ordered Sc0.5Ga0.5N in P3m1, trigonal; PET-OMat-S (machine-learned potential); V/N: 13.2 Å³ per atom
Lu2Al2C3 in R-3m; r2SCAN+D3; V/N: 12.9 Å³ per atom
β-CSi, at 3 GPa; DFT (PBE); V/N: 10.3 Å³ per atom [experiment: CSi (F-43m) at ambient pressure: volume 10.35 Å³/atom (diffraction)]
H2Mg in Pmmm, orthorhombic; DFT (r2SCAN); V/N: 12.1 Å³ per atom [experiment: H2Mg (P42/mnm): volume 10.27 Å³/atom (diffraction)]
CoNa2O4Tc in P2/m, monoclinic; r2SCAN+U; V/N: 10.9 Å³ per atom
ClKO3 phase II; SevenNet-0 (machine-learned potential); V/N: 17.9 Å³ per atom [experiment: ClKO3 (P21/m): volume 17.05 Å³/atom (diffraction)]
MoReS4 in Pmma, orthorhombic, at 2 GPa; PBE+D3(BJ); V/N: 16.5 Å³ per atom
CuKLa2S4 in C2/m, monoclinic; DFT (r2SCAN); V/N: 26.5 Å³ per atom
ordered ZnSe0.5Te0.5 in P-4m2, tetragonal, -2.4% biaxial strain in the (001) plane; MACE-MPA-0 (machine-learned potential); V/N: 26.2 Å³ per atom
Cl6GaRb2Sc in I4/m, tetragonal; r2SCAN+rVV10; V/N: 28.9 Å³ per atom
Mg4O5V in I4/m, tetragonal; DFT (r2SCAN); V/N: 9.5 Å³ per atom
H3TeCCl3 in P21/c, monoclinic, -1% uniaxial strain along [010]; r2SCAN+D3(BJ); V/N: 18.4 Å³ per atom [experiment: unstrained H3TeCCl3 (P21/c): volume 18.84 Å³/atom (diffraction)]